Computed values

With DFT-r2SCAN, we obtain for AuCuYCa (space group Amm2) an imaginary part of the dielectric constant due to interband transitions at 0.5 eV of 79, an imaginary part of the dielectric constant due to interband transitions at 0.75 eV of 63, an imaginary part of the dielectric constant due to interband transitions at 1 eV of 39, an imaginary part of the dielectric constant due to interband transitions at 1.25 eV of 29, an imaginary part of the dielectric constant due to interband transitions at 1.5 eV of 19 and an imaginary part of the dielectric constant due to interband transitions at 2 eV of 9.5.
With DFT-HSE06, we obtain for the (001) Sn$_5$SrBa$_4$O$_{15}$ surface (space group P4/mmm) (top layer SnO$_2$, then BaO, SnO$_2$, BaO, SnO$_2$ and SrO, from the bulk band edges) a surface ionization potential (IP) of 6.48 eV.
With DFT-r2SCAN, we obtain for InFeTa$_6$ (space group Pm-3) a plasma frequency of 3.16 eV, an rms Fermi velocity ⟨v_F²⟩^(1/2) of 2.69 ×10⁵ m/s and a ρ$_0$ × λ of 14.6 ×10⁻¹⁶ Ω m².
With DFT-r2SCAN, we obtain for an oxygen monovacancy neighboring a hafnium monovacancy in zircon-type hafnium silicate (remark: v_Hf–v_O(-4) may not be converged; v_Hf(-4) may not be converged) a complex binding energy (> 0 is attractive) for V$_\text{Hf}^{4-}$ + V$_\text{O}^{0}$ → (V$_\text{Hf}$–V$_\text{O}$)$^{4-}$ of 0.91 eV.
Calculations on RhCuS$_2$ (space group R-3m) with DFT-r2SCAN yield an in-plane (ab) electron effective mass of 0.38 m₀ and a c-axis electron effective mass of 0.31 m₀.
With r2SCAN+rVV10, we obtain for UHICl (space group R3m) a U spin moment magnitude (with SOC) of 2.21 μ_B.
Measurements on InGaZnO4 (R-3m) find a band gap of 3.27 eV (powder, optical gap). With DFT (LDA), we obtain for InGaZnO$_4$ (IGZO) (space group Imma) a calculated minimum direct band gap of 1.653 eV.
Calculations on SrYCuTe3 (space group Cmcm) with r2SCAN+rVV10 shifted to the HSE06 gap yield a long-wavelength index of refraction of 2.85, a clamped-ion dielectric permittivity ε(∞) of 8.13, an index of refraction at 589 nm of 3.28, a long-wavelength Δn of 0.068, a birefringence at a wavelength of 589 nm of 0.050 and a direct-transition absorption onset at α = 1 × 10⁴ cm⁻¹ of 1.87 eV.